First-principles data

r²SCAN predicts that Cs2GaP3O10 (P2_1/c) has a number of electrons in occupied 5p states per Cs atom of 6.0, a Cs 5p-band center vs. VBM (occupied states) of -6.05 eV, a number of electrons in occupied 4s states per Ga atom of 0.5, a Ga 4s-band center vs. VBM (occupied states) of -7.73 eV, a number of electrons in occupied 4p states per Ga atom of 0.8 and a Ga 4p-band center vs. VBM (occupied states) of -5.58 eV.

r2SCAN+SOC predicts that the (001) face of ZrRuIn (Cmcm) (t_film = 11.0 Å) has an electronic density of states near the Fermi level (within about 0.2 eV) of 0.852 states/eV per atom.

r²SCAN predicts that LaBeThN3 (P2_1/m) has a number of electrons in occupied 5f states per Th atom of 0.7, a Th 5f-band center vs. VBM (occupied states) of -1.40 eV, a number of electrons in occupied 2p states per N atom of 4.0 and a N 2p-band center vs. VBM (occupied states) of -1.88 eV.

r²SCAN predicts that La6MgCo2 (C2/m) has a mean Bader effective charge Q_B of La of 0.60 e, a mean Bader effective charge Q_B of Mg of -0.84 e and a mean Bader effective charge Q_B of Co of -1.37 e.

r²SCAN gives Rb2Pb2AsP (R3m) a V/N of 34.6 Å³ per atom.

HSE predicts that the (102) face of Cu2GaAlSe4 (I-42m) (Cu2GaAlSe4-terminated, with Cu2GaAlSe4 beneath, from the bulk band edges) has an E_vac − E_CBM of 4.30 eV.

DFT-LDA gives L12 MnNi3 (Pm-3m) (+1.6% biaxial strain in the (001) plane, other dimensions held) a magnetic moment of 1.11 Bohr magnetons per atom. As measured, unstrained MnNi3 (Pm-3m) has a saturation moment per atom of 1.015 μB (ordered, annealed 3 weeks at 470 C, extrapolated to infinite field and 0 K, specific magnetization).

GGA-PBEsol predicts that Ca2AuP (R3m) has a lowest optical phonon frequency at Γ (imaginary shown as negative) of 76.78 cm^-1.

MACE-MPA-0 (machine-learned potential) predicts that h-BN-type magnesia (+1.5% (11-20) biaxial strain) has a strain energy per atom of 2.641 meV per atom and an average in-plane stress (tensile positive) of 2.528 GPa.

DFT-LDA gives BaScAgS2Te (Cmcm) (remark: doubtful) an orientationally averaged effective hole mass (harmonic average) of 0.366 m_0.

r2SCAN+rVV10 predicts that Pm-3m HfIr3(110) deposited on Im-3m tungsten(110) has an interfacial work of separation of 5.87 J m-2, a minimum interfacial distance of 2.52 Å and a Φ(film) − Φ(substrate) of -0.23 eV.

r2SCAN + spin-orbit coupling gives p-type transport in Sr3(BO3)P (P6_3/mmc) a (PF/τ)_max (300 K) of 30 ×10¹⁰ W/(m K² s) and a (PF/τ)_max (600 K) of 44 ×10¹⁰ W/(m K² s).

HSE predicts that Bi3GaS3Te3 (Pm) has a calculated direct band gap of 1.228 eV.

r²SCAN gives PrZnSbO (P4/nmm) (temp. 600 K) a lattice contribution to the thermal conductivity of 1.7 W/m·K, a κ_L (isotopically pure) of 1.7 W/m·K, a lattice thermal conductivity including grain-boundary scattering (100 nm grains) of 1.4 W/m·K, a lattice thermal diffusivity of 0.90 mm²/s, a constant-volume volumetric heat capacity ρc_v of 1.91 MJ/(m³ K) and a heat-capacity-weighted relative anharmonic linewidth (% of phonon frequency) of 5.6.

r²SCAN predicts that Sc3IrZn2 (Cmmm) has a mean Bader effective charge Q_B of Sc of 1.52 e, a mean Bader effective charge Q_B of Ir of -2.26 e and a mean Bader effective charge Q_B of Zn of -1.15 e.

DD-RSH-CAM gives hydrogen at an interstitial site in BaIn2O4 (P2_1/c) a transition level ε(+/0) measured from the VBM of 3.90 eV and a transition level ε(+/0) measured down from the CBM of 0.00 eV.

r²SCAN predicts that 9R copper (remark: doubtful: the k-mesh, or the interpolation on it, may be too coarse) has a linear thermal expansivity normal to the c-axis at 300 K of 14.04 ×10⁻⁶ K⁻¹ and a linear thermal expansivity along c at 300 K of 15.19 ×10⁻⁶ K⁻¹. Experiment gives Cu (Fm-3m) a linear thermal expansion coefficient of 16.8 10⁻⁶/K (hard-drawn) and a linear thermal expansion coefficient of 16.5 10⁻⁶/K (298 K, CRC Handbook value).

r²SCAN predicts that Ba3LaIr2O9 (P6_3/mmc) has a μ_Ir of 0.18 Bohr magnetons.

rVV10 gives hexagonal graphite (carbon) (remark: doubtful: the differences between the cells may be largely numerical noise or rounding; without LO-TO splitting) a highest optical phonon frequency at Γ of 1560 cm^-1. As measured, it has a highest zone-centre phonon of 1338 cm⁻¹ (polycrystal, UV Raman).

r2SCAN+rVV10 predicts that tin(II) sulfide (P6_3mc) has a DOS at the Fermi level (SOC included) of 0.02 per eV per atom.

HSE predicts that Mn3Ti(PO4)4 (Pm) has a calculated band gap of 1.15 eV.

r2SCAN with HSE06 band edges predicts that substitutional dysprosium on the zirconium site in polar orthorhombic zirconium dioxide (remark: 4f levels left out) has a transition level ε(0/−) measured from the VBM of 0.73 eV and a transition level ε(0/−) measured down from the CBM of 4.76 eV.

r2SCAN with HSE06 band edges gives substitutional fluorine on the sulfur site in AgCuIn2S4 (I-42m) a transition level ε(+/0) measured from the VBM of 1.07 eV and a transition level ε(+/0) measured down from the CBM of 0.01 eV.

r²SCAN predicts that CaPd5Bi2 (I4/mmm) has a mean Bader effective charge Q_B of Ca of 1.37 e, a mean Bader effective charge Q_B of Pd of -0.43 e and a mean Bader effective charge Q_B of Bi of 0.40 e.